| formula | space group | case | method | remark | result | measured |
|---|---|---|---|---|---|---|
| As-for-Ge/Si substitution at the C49-phase TiSi<sub>2</sub>(010)/Si<sub>0.5</sub>Ge<sub>0.5</sub>(001) interface | - | 1.62×10¹⁴ atoms/cm² | hybrid DFT (HSE06) | the reference site may not be converged; an idealized interface; the same calculation in r2SCAN failed its lab check | energy to transfer the dopant from the Si<sub>0.5</sub>Ge<sub>0.5</sub> interior to the interface -1.57 eV; impurity segregation energy at the interface with respect to the C49-TiSi<sub>2</sub> bulk -1.36 eV; dopant transfer energy from bulk Si<sub>0.5</sub>Ge<sub>0.5</sub> to bulk C49-TiSi<sub>2</sub> -0.21 eV | - |
| MnCoGe | #186 | - | DFT (r2SCAN) | the magnetic order is undecided | maximum local magnetic moment 3.55 μ_B; magnetization 0.00 T; absolute value of the spin polarization at E<sub>F</sub> 0.00 %; energy of the lowest non-ferromagnetic order relative to the ferromagnetic state -2 meV per magnetic atom | MnCoGe (TiNiSi type, Pnma): saturation moment per atom = 1.29 μB; MnCoGe (hexagonal Ni2In-type, P63/mmc): ordered moment = 2.4 μB (for Mn, NMR) |
| La₂FeRuAs₂O₂ | P4̄m2 | - | DFT (r2SCAN) | - | lanthanum 5d density of states at the Fermi energy per eV per lanthanum atom 0.028; lanthanum 4f density of states at the Fermi energy per eV per lanthanum atom 0.006; iron 3d density of states at the Fermi energy per eV per iron atom 0.18; ruthenium 4d density of states at the Fermi energy per eV per ruthenium atom 0.16; arsenic 4s density of states at the Fermi energy per eV per arsenic atom 0.001; arsenic 4p density of states at the Fermi energy per eV per arsenic atom 0.044 | - |
| In<sub>4</sub>C<sub>3</sub> | #166 | - | r2SCAN, with independent particles | - | imaginary part of the film's refractive index at 365 nm 2.38; thin-film refractive index (n) at λ = 365 nm 3.38 | - |
| lanthanum manganese aluminum selenide (La₃MnAlSe₇) | P6₃, no. 173 | for T = 300 K | r2SCAN+rVV10 | - | median phonon mean free path for heat conduction 35 nm; median speed of heat-carrying phonons 2.1 km/s; median lifetime of the phonons responsible for heat conduction 13 ps | - |
| Y<sub>6</sub>Al<sub>2</sub>CrN<sub>3</sub> | #12 | - | DFT (r2SCAN) | not the ground state | DOS within ~0.4 eV of E<sub>F</sub> 0.513 states/eV per atom; spin polarization ratio near the Fermi energy 4.18 %; largest single-site spin moment (m<sub>max</sub>) 4.438 μ_B | - |
| Ca2PdNi3As4 | P-4m2 | In substituting for Pd, 1 in 4 | AM05 | - | DOS within ~0.4 eV of E<sub>F</sub> 0.465 states/eV per atom | - |
| BaPt<sub>2</sub>Sn<sub>2</sub> | #11 | Sn-119 Mossbauer data | DFT (r2SCAN) | - | site-averaged isomer shift δ<sub>IS</sub> (CaSnO<sub>3</sub> or SnO<sub>2</sub> reference) 1.83 mm/s | - |